compound & space group & case & experiment & method & remark & result \\
\hline
TiPd8Al2 & No. 12 & - & - & r2SCAN meta-GGA & - & principal EFG component Vzz at the Ti site -1.61 ×10²¹ V/m²; Ti-site field-gradient asymmetry parameter 0.43; Ti quadrupolar coupling constant CQ (absolute value) 9.59 MHz; highest pure quadrupole resonance frequency of titanium 2.02 MHz; principal EFG component Vzz at the Al site -1.09 ×10²¹ V/m²; Al-site field-gradient asymmetry parameter 0.72 \\
lithium oxide & No. 136 & - & Li2O (Fm-3m): volume 8.22 Å³/atom (diffraction) & r2SCAN meta-GGA & - & volume per atom 9.3 Å^3/atom \\
MoMn2P12 & No. 15 & - & - & r2SCAN+rVV10 & - & modulus of rigidity 133 GPa; modulus of elasticity 310 GPa \\
La5Si2Bi2 & No. 64 & - & - & r2SCAN+rVV10 & - & mean atoms-in-molecules (AIM) basin volume for La 25.6 Å3; mean atoms-in-molecules (AIM) basin volume for Si 31.5 Å3; mean atoms-in-molecules (AIM) basin volume for Bi 43.6 Å3 \\
GeSbSe & No. 52 & for T = 600 K & - & r2SCAN+rVV10 & - & median vg of heat-carrying phonons along the κ_max direction 1.3 km s⁻¹; median lifetime of phonons carrying heat along the best-conducting direction 13 ps \\
Mg3Pd2Ga4 & C2/m & - & - & r2SCAN meta-GGA & - & volume per atom 16.9 Å^3/atom \\
C2H8N10 & No. 14 & - & - & r2SCAN+rVV10 & - & valence-band separation Ev1 − Ev2 0.00 eV \\
ordered SnSe0.5S0.5 & No. 26 & - & - & r2SCAN and r2SCAN+rVV10 & - & maximum Pockels coefficient r_max 7.39 pm/V; max. electro-optic FOM (n³r) 384 pm/V; maximum n³r/ε with ε along the applied field 12.3 pm/V \\
Ba2Zn4In3Ga & No. 115 & - & - & r2SCAN meta-GGA & - & resistivity–mean free path product along the worst axis 21.3 ×10⁻¹⁶ Ω m² \\
Mo3S2Se4 & No. 8 & free-standing 2D crystal, layer number N = 1 & - & HSE06+D3(BJ) & doubtful: it includes the strain energy of another functional's geometry & formation enthalpy -0.70 eV per atom \\
mullite-type Bi2Fe4O9 & - & - & - & r2SCAN+U & - & net spin moment 0.00 μ_B/atom \\
CrPd5As & No. 123 & 3d core orbital of arsenic, reference: arsenic, in space group 166 & - & r2SCAN meta-GGA & - & BE relative to EF 41.39 eV; binding energy shift ΔEB -0.31 eV; initial-state contribution to the core-level shift -0.07 eV; relaxation contribution to the binding energy shift -0.24 eV \\
Ca3MgAsSe2Cl & No. 71 & - & - & HSE06 hybrid DFT & - & mean bond length at the Mg site for 6-fold coordination 2.881 Å \\
Ti4NiSb2 & No. 140 & - & - & r2SCAN meta-GGA & - & mean atoms-in-molecules (AIM) basin volume for Ti 12.0 Å3; mean atoms-in-molecules (AIM) basin volume for Ni 17.4 Å3; mean atoms-in-molecules (AIM) basin volume for Sb 32.1 Å3 \\
NbMo7 & P4/mmm & +2.4% shear strain between [100] and [001] & - & optB88-vdW & - & D(E) averaged from about 0.2 eV below to about 0.2 eV above EF 0.558 states/eV per atom \\
Hf2Zr2Al3 & P6/mmm & - & - & r2SCAN meta-GGA & - & 11 component of the elastic stiffness tensor in Voigt notation 243 GPa; 12 component of the elastic stiffness tensor in Voigt notation 43.9 GPa; 13 component of the elastic stiffness tensor in Voigt notation 61.9 GPa; 33 component of the elastic stiffness tensor in Voigt notation 223 GPa; 44 component of the elastic stiffness tensor in Voigt notation 83.1 GPa \\